First-principles data

## WSiN2 (space group P3m1, No. 156)
PBE results
density of states within about 0.2 eV of the Fermi level: 0.088 states/eV per atom

## In6MoO12 (space group R-3), temperature: 300
r2SCAN results
lattice thermal conductivity in its best direction at 300 K by the Boltzmann equation in r2SCAN: 2.47 W/(m K)
lattice thermal conductivity in its worst direction at 300 K by the Boltzmann equation in r2SCAN: 2.00 W/(m K)
ratio of the best direction's lattice thermal conductivity to the worst's at 300 K by the Boltzmann equation in r2SCAN: 1.24
mean lattice thermal conductivity with one isotope of each element at 300 K by the Boltzmann equation in r2SCAN: 2.15 W/(m K)
mean width of the phonons, as a share of their frequency, in r2SCAN at 300 K: 6.1 %
share of the lattice thermal conductivity that is tunnelling between modes in r2SCAN at 300 K: 35 %

## Cr3NbN4 (space group P4/mmm)
MACE-MPA-0 (machine-learned potential) results
volume: 9.5 Å³/atom

## OsGa2 (space group Fddd), (101) surface
r2SCAN+rVV10 results
surface energy: 2.15 J/m2

## GaAl2Sb3(11-20) (space group P3m1, No. 156), 10.9 Å thick layer
PBE results
surface electron affinity: 4.23 eV

## CdMn6O8 (space group Fm-3m)
r2SCAN results
density: 5.77 g/cm³
energy above competing phases: 235 meV/atom
cohesive energy: 4.59 eV/atom
states at Fermi level: 0.25 per eV per atom

## RbGeBr3 (space group P21, No. 4)
r2SCAN+rVV10 results
density: 3.89 g/cm³
cohesive energy: 3.04 eV/atom

## fcc Cu, biaxially strained by -1.6% in the (001) plane
PBEsol results
resistivity times mean free path, ρλ (in the basal plane): 6.496 10⁻¹⁶ Ω m²
resistivity times mean free path, ρλ (along c): 6.374 10⁻¹⁶ Ω m²
energy relative to the unstrained cell: 2.890 meV/atom
mean in-plane stress, positive in tension: -2.834 GPa

## Sc2GaC2 (space group I4/mmm, No. 139)
PBEsol results
lowest optical phonon at the zone centre (negative if imaginary): 132.9 cm⁻¹

## CaBrCl (space group P4/nmm, No. 129)
r2SCAN results
volume: 30.9 Å³/atom

## CsCl-type LiTl
PBE results
density: 8.24 g/cm³
energy above competing phases: -30 meV/atom
cohesive energy: 2.04 eV/atom
states at Fermi level: 0.364 per eV per atom

## tetragonal CsO2 (space group I4/mmm)
r2SCAN results
lattice constant a: 4.369 Å
lattice constant c: 7.241 Å
density: 3.962 g/cm³
mean distance to the nearest neighbour: 1.871 Å
expt.: a = 6.29 Å (CaC2 type, larger face-centred tetragonal cell), density 3.77 g/cm³ (C11a)

## Ba3CeS7 (space group Imm2, No. 44)
r2SCAN+rVV10 results
density: 4.25 g/cm³
energy above competing phases: 6 meV/atom
cohesive energy: 4.93 eV/atom

## rock-salt NaF (space group Fm-3m), -1% uniaxial strain along [111]
PBEsol results
computed smallest direct gap: 6.117 eV
expt.: unstrained NaF (Fm-3m): band gap 11.5 eV

## CaAs2O6 (space group P-31m, No. 162)
PBEsol results
lowest optical phonon at the zone centre (negative if imaginary): 188.9 cm⁻¹
mean lattice thermal conductivity at 300 K: 15.00 W/(m K)
lattice thermal conductivity across the c axis at 300 K: 19.16 W/(m K)
lattice thermal conductivity along the c axis at 300 K: 6.688 W/(m K)
mean lattice thermal conductivity at 300 K with a single isotope of each element: 15.12 W/(m K)

## ordered BaHf0.5Zr0.5O3 (space group Fm-3m, No. 225)
revPBE results
computed smallest direct gap: 3.527 eV

## P2Cl4 (space group P-1, No. 2)
r2SCAN+D4 results
volume: 27.9 Å³/atom

## dolomite CaMgC2O6 (space group R-3, No. 148), biaxially strained by -2% in the (0001) plane
PBEsol results
strain normal to the (0001) plane: 2.324 %

## AuAgLi2 (space group Fm-3m), on the lattice of AuAgZn2
r2SCAN+rVV10 results
density of states within about 0.2 eV of the Fermi level: 0.252 states/eV per atom
mean Fermi velocity: 10.12 10⁵ m/s

## 3R-CaSi2, -1.2% axial strain in the [1-100] direction
PBE results
density of states within about 0.2 eV of the Fermi level: 0.230 states/eV per atom
mean Fermi velocity: 4.047 10⁵ m/s
Drude plasma energy (mean over directions): 2.428 eV
resistivity times mean free path, ρλ (mean over directions): 41.64 10⁻¹⁶ Ω m²

## NaNbO3 (space group R3c)
PET-OMAD-S (machine-learned potential) results
elastic constant C44: 40.95 GPa
highest zone-centre vibration of the computed cell: 888.2 cm⁻¹
Poisson's ratio (Hill average): 0.296
longitudinal speed of sound in a polycrystal: 6.314 km/s
transverse speed of sound in a polycrystal: 3.402 km/s
elastic Debye temperature: 494.0 K

## BaAu2 (space group P6/mmm, No. 191), biaxially strained by +0.5% in the (10-10) plane
PBEsol results
density of states within about 0.2 eV of the Fermi level: 0.339 states/eV per atom
mean Fermi velocity: 6.081 10⁵ m/s
Drude plasma energy (mean over directions): 4.223 eV
resistivity times mean free path, ρλ (mean over directions): 22.76 10⁻¹⁶ Ω m²
energy relative to the unstrained cell: 0.186 meV/atom
mean in-plane stress, positive in tension: 0.256 GPa

## YZrNbN3 (space group P3m1, No. 156)
r2SCAN+rVV10 results
width of the clear window above the lowest plasmon: 0.00 eV
width of the hyperbolic range of photon energy: 0.43 eV
chroma C*: 12
lightness L*: 86
redness a*: -1
yellowness b*: 12

## Rb2SrBr4 (space group C2, No. 5)
HSE06 results
computed band gap: 5.20 eV